Q: What does rev-vdW-DF2 give for a two-dimensional (2D) nanosheet of SnAs2Se4 (same cell size and shape as SnSc2Se4) (remark: doubtful)?
A: The electron affinity (EA) is 4.9 eV.

Task: estimate the GGA-PBE result for hexagonal Zn3Li [P6_3/mmc].
Answer: highest zone-center phonon frequency of the computed cell 365.4 cm-1

Task: estimate the PET-OMAD result for LiCaPt [P-62m].
Answer: thermal pressure coefficient at 300 K from a machine-learning potential 2.44 MPa/K

Task: estimate the PET-OMAD-S (machine-learned potential) result for AlSb (aluminium antimonide) (under 6 GPa pressure).
Answer: B_0 78 GPa
In experiments on AlSb (F-43m) at ambient pressure, the bulk modulus is 58.17 GPa.

Task: estimate the HSE06+D3(BJ) result for CdHgSSe [P3m1].
Answer: computed E_g 0.8 eV

Task: estimate the GGA-PBE result for the point defect Zn_Li (3-fold site) in rhombohedral WHfLi2O6 [R3] (substituted fraction x = 1/8).
Answer: substitution energy 2.8 eV

Q: What does r²SCAN+U give for NiMnFe2O6 [R3]?
A: The mass density is 5.45 g cm⁻³ and the decomposition energy (negative if stable) is 41 meV atom⁻¹.

Task: estimate the HSE06 hybrid DFT result for LaBiCu2S4 [Pm].
Answer: computed smallest direct band-gap energy E_g,dir 1.87 eV

Task: estimate the GGA-PBE result for tetragonal TlCa5Ge2 [I4/mcm].
Answer: E_form -0.6 eV per atom

Q: What does r2SCAN meta-GGA give for tetragonal Al2CaTe4 [I-4]?
A: The E_form is -0.9 eV per atom.

Task: estimate the GGA-PBE result for tetragonal NaFeO2 (sodium ferrite) [I-42d].
Answer: maximum local magnetic moment 3.23 Bohr magnetons, saturation magnetisation μ_0M_s 0.00 T and energy of the lowest non-ferromagnetic order relative to the ferromagnetic state -611 meV per magnetic atom
When NaFeO2 (R-3m) is measured, the saturation moment per atom is 1.25 μB (in a saturating field, pulsed-field magnetization to 25 T). When NaFeO2 (β, Pna21) is measured, the ordered moment is 4.2 μB (for Fe, 290 K).

Task: estimate the r²SCAN+D4 result for rhombohedral BiLiTe2 [R-3m].
Answer: magnetic moment per atom 0.0 μB/atom

Q: What does r2SCAN meta-GGA give for monoclinic MoTa2O8 [Cm]?
A: The computed E_g is 1.6 eV.

Q: What does GGA-PBE give for rhombohedral Al8Cu9Y2 [R-3m]?
A: The mass density is 5.59 g cm⁻³, the decomposition energy (negative if stable) is 29 meV atom⁻¹, the cohesive energy of the solid is 3.91 eV per atom and the N(E_F) is 0.39 per eV per atom.

Q: What does DFT-LDA give for AlBNAs [P-6m2] (remark: doubtful: it includes the strain energy of another functional's geometry)?
A: The E_form is -0.3 eV per atom.

Q: What does PET-MAD-S 1.6 (machine-learned potential) give for the point defect Ge_In in zinc-blende indium mononitride (substituted fraction x = 1/16)?
A: The substitution energy is -0.7 eV.